hybrid DFT (HSE06) run on ScCN2F (space group C2/c, monoclinic) finished: electronic permittivity = 3.31, lowest optical vibration at Γ = 90 cm⁻¹, highest vibration at Γ, with the longitudinal shift = 2282 cm⁻¹
DFT (r2SCAN) run on ScZnSi (space group Pnma) finished: shear modulus = 65 GPa, Young's modulus = 162 GPa
r2SCAN+D4 run on FeOCl-type HfNCl finished: density = 6.45 g/cm³, energy above competing phases = 28 meV/atom
r2SCAN+rVV10 run on ThSb2 (space group I4/mmm) finished: theoretical band gap = 0.00 eV
DFT (r2SCAN) run on pavonite (Bi3AgS5) finished: density = 6.60 g/cm³, energy above competing phases = -4 meV/atom, cohesive energy = 3.10 eV/atom; vs measured: density = 6.8 g/cm³ (pavonite, synthetic)
DFT (r2SCAN) run on SnCdY (space group P4/nmm, tetragonal) finished: density = 6.99 g/cm³, cohesive energy = 3.35 eV/atom, states at Fermi level = 0.457 per eV per atom
r2SCAN+rVV10 run on HgNiC2N2 (space group C2, monoclinic) finished: energy of formation = 0.44 eV/atom
DFT (r2SCAN) run on In2PO2N (space group Cmc2_1, orthorhombic) finished: theoretical Kane energy of the transition across the least direct gap = 0.00 eV
DFT-PBE run on BePr2Si2B3 (space group Cmmm, orthorhombic) finished: bulk modulus = 114 GPa
PET-OMat-S (machine-learned potential) run on W3V2 (space group C2/m, monoclinic) finished: energy of formation = -0.06 eV/atom
r2SCAN+rVV10 run on TaTlSe3 (space group Pnma, orthorhombic) finished: energy of formation = -0.76 eV/atom
r2SCAN+rVV10 run on RbAsSe2 (space group Cc, monoclinic) finished: net moment = 0.00 μB/atom
DFT-PBEsol run on Bi2Sn2Ni3 (space group C2/m, monoclinic), (110) face, 11.6 Å film finished: density of states within about 0.2 eV of the Fermi level = 0.481 states/eV per atom
PET-OMat-S (machine-learned potential) run on wurtzite ZnS (space group P6_3mc, hexagonal), +1.2% shear strain between [11-20] and [1-100] finished: lowest optical phonon at the zone centre (negative if imaginary) = 74.05 cm⁻¹
DFT (r2SCAN) run on PtCuO2 (space group Pmmm, orthorhombic) finished: volume = 11.9 Å³/atom
r2SCAN+rVV10 run on SrAgSn (space group P63/mmc) finished: spin polarisation of the current, negative for the minority spin = -34 %, root-mean-square Fermi velocity = 5.67 10⁵ m/s, lowest plasma frequency of any direction = 3.86 eV, resistivity times mean free path = 19.0 10⁻¹⁶ Ω m², resistivity times mean free path, along the best axis = 18.0 10⁻¹⁶ Ω m², resistivity times mean free path, along the worst axis = 21.5 10⁻¹⁶ Ω m²
DFT (r2SCAN) run on spinel Ga2ZnO4 finished: net moment = 0.00 μB/atom
HSEsol run on CdKP (space group P-6m2, hexagonal) finished: theoretical least direct gap = 0.98 eV, density = 3.66 g/cm³, energy above competing phases = 33 meV/atom
DFT-PBEsol run on wulfenite (PbMoO4) (space group I41/a) finished: energy of formation = -1.89 eV/atom; vs measured: formation enthalpy = -1051.9 kJ/mol, or -1.817 eV/atom (wulfenite, 298.15 K)
DFT (r2SCAN) run on Ti2Mg3B10 (space group Cmmm, orthorhombic) finished: volume = 9.1 Å³/atom
DFT-PBE run on B3 BeTe, +0.75% biaxial strain in the (001) plane finished: theoretical band gap = 1.82 eV; vs measured: unstrained BeTe (F-43m): band gap = 2.8 eV
DFT (LDA) run on MoW2N3 (space group R32) finished: density of states within about 0.4 eV of the Fermi level = 0.530 states/eV per atom
HSEsol run on AuKTe2 (space group C2/m, monoclinic) finished: density = 5.59 g/cm³, energy above competing phases = 7 meV/atom
DFT (LDA) run on cubic perovskite SnBaO3 finished: theoretical band gap = 0.28 eV; vs measured: band gap = 3.2 eV (perovskite)
vdW-DF-cx run on Cu (space group Fm-3m), -1.6% biaxial strain in the (001) plane finished: volume = 11.3 Å³/atom; vs measured: unstrained Cu (Fm-3m): volume = 11.60 Å³/atom (diffraction)
DFT-PBEsol run on ordered Nb0.25Ta0.75 (space group P4/mmm, tetragonal), on the lattice of NbMo3 finished: density of states within about 0.2 eV of the Fermi level = 1.241 states/eV per atom, mean Fermi velocity = 5.764 10⁵ m/s, Drude plasma energy (mean over directions) = 9.731 eV, Drude plasma energy (in the basal plane) = 9.706 eV, Drude plasma energy (along c) = 9.781 eV, resistivity times mean free path, ρλ (mean over directions) = 3.867 10⁻¹⁶ Ω m²
DFT-PBEsol run on Al3Ag (space group Pm-3m, cubic) finished: density = 4.773 g/cm³, mean distance to the nearest neighbour = 2.853 Å, lattice constant a = 4.035 Å, mean distance from the Ag site to its 12 nearest neighbours = 2.853 Å
PET-OMAD-S (machine-learned potential) run on Zn2HgS3 (space group P3m1, trigonal) finished: volume = 21.1 Å³/atom
DFT (r2SCAN) run on La2BaO4 (space group Cmcm, orthorhombic) finished: shear modulus = 35 GPa, Young's modulus = 95 GPa
DFT-PBEsol run on C15 Mo2Zr (space group Fd-3m, cubic) (remark: without LO-TO splitting) finished: top optical phonon = 335 cm-1
DFT (r2SCAN) run on SnNiLa (space group Pnma, orthorhombic), (210) face, no spin finished: work function = 3.35 eV
DFT (r2SCAN) run on ZnGdSbO (space group P4/nmm, tetragonal) finished: largest atomic moment = 6.86 μB, magnetisation = 0.00 T, lead of parallel spins over the best other order = -6 meV per magnetic atom